First-principles data

stannite ZnCu2SiS4, Si antisite on the Zn site (SiZn), growth conditions most conducive to defect formation; r2SCAN with HSE06 band edges; formation energy (charge +2, Fermi level at VBM): 0.23 eV; formation energy (charge +1, Fermi level at VBM): 1.10 eV; formation energy (charge 0, Fermi level at VBM): 2.24 eV; formation energy (charge -1, Fermi level at VBM): 4.42 eV; formation energy (charge -2, Fermi level at VBM): 7.08 eV
Mg3In4Bi (C2/m); r²SCAN; ε_2 at 0.5 eV excluding the intraband (Drude) term: 155; ε_2 at 0.75 eV excluding the intraband (Drude) term: 88; ε_2 at 1 eV excluding the intraband (Drude) term: 57; ε_2 at 1.25 eV excluding the intraband (Drude) term: 43; ε_2 at 1.5 eV excluding the intraband (Drude) term: 37; ε_2 at 2 eV excluding the intraband (Drude) term: 19
hexagonal Cs3B6H12Se4Br (P63mc); r2SCAN shifted to the HSE06 gap; refractive index extrapolated to infinite wavelength: 1.82; clamped-ion dielectric permittivity ε(∞): 3.30; index of refraction at 589 nm: 1.85; static electronic birefringence: 0.007; Δn at 589 nm: 0.007; Abbe number: 33
alpha-Al2O3, Al-site In (InAl), growth conditions most conducive to defect formation; r2SCAN with HSE06 band edges; formation energy ΔE_f with the Fermi level at the center of the bandgap: 1.56 eV
Ca3AuZn3 (C2/m); r²SCAN; ρλ along the worst axis: 33.6 ×10⁻¹⁶ Ω m²
rock-salt InSe (Fm-3m), +3% uniaxial strain along [001]; PET-OMAD-S (machine-learned potential); cell volume per atom: 24.8 Å³ per atom
tetragonal In2ZnRh4Ni (P4/mmm); r2SCAN with spin–orbit coupling; spin contribution to the magnetization: 0.23 T
rhombohedral Ti3CrMg2S8 (R-3m); r²SCAN; shear elastic modulus: 25.9 GPa; modulus of elasticity: 70.4 GPa; Poisson ratio (ν): 0.36; density: 3.02 g cm⁻³; incompressibility K: 82.0 GPa; universal anisotropy index A^U: 1.1
tetragonal Al2Co3V (P4/mmm); PET-OMat-S (machine-learned potential); highest Γ-point phonon frequency of the simulation cell: 367.9 cm⁻¹
orthorhombic CrZrTi (Imma); PBEsol; min. optical phonon freq. at Γ (imag. as negative): -34.79 cm⁻¹
orthorhombic Mo3Nb2Ti (Cmmm), (010) biaxial strain, ε_∥ = +1.5%, ε_⊥ = 0; PET-MAD-S 1.6 (machine-learned potential); energy difference ΔE with respect to the unstrained lattice: 7.576 meV per atom; average in-plane stress (tensile positive): 4.785 GPa
monoclinic Ca3Ge2P4 (P21/c), n-type carriers; r2SCAN with spin–orbit coupling (remark: The undoped crystal's own electrons and holes change the coefficient by 10 μV/K or more up to 10¹⁸ per cm³ at 900 K, and the second set's often at heavier doping and lower temperature too. Those values hang on the gap, and on giving electrons and holes the same relaxation time. r2SCAN usually makes a gap too narrow. HSE06 gives these bands a gap of 1.37 eV); maximum power factor per unit relaxation time (PF/τ) at 300 K: 11 ×10¹⁰ W/(m K² s); maximum power factor per unit relaxation time (PF/τ) at 600 K: 29 ×10¹⁰ W/(m K² s); maximum power factor per unit relaxation time (PF/τ) at 900 K: 43 ×10¹⁰ W/(m K² s)
monoclinic Sn3MgBa2 (Cm); r²SCAN; average atomic basin volume of barium from Bader analysis: 31.6 Å³; average atomic basin volume of magnesium from Bader analysis: 11.6 Å³; average atomic basin volume of tin from Bader analysis: 45.9 Å³
triclinic OsTlCl5 (P-1); r2SCAN+rVV10; energy above the ground-state hull: 46 meV per atom; cohesive energy per atom: 3.34 eV/atom; density: 5.51 g cm⁻³; spin-orbit-corrected formation energy per atom: -0.821 eV/atom
anatase TiO2 (I41/amd), -1.5% uniaxial strain along [100]; HSE06; cell volume per atom: 11.3 Å³ per atom [experimental value: unstrained TiO2 (I41/amd): volume = 11.36 Å³/atom (diffraction)]
Ba2IrZn2 (C2/m); r²SCAN; Fermi-level density of states g(E_F) in the presence of SOC: 0.53 per eV per atom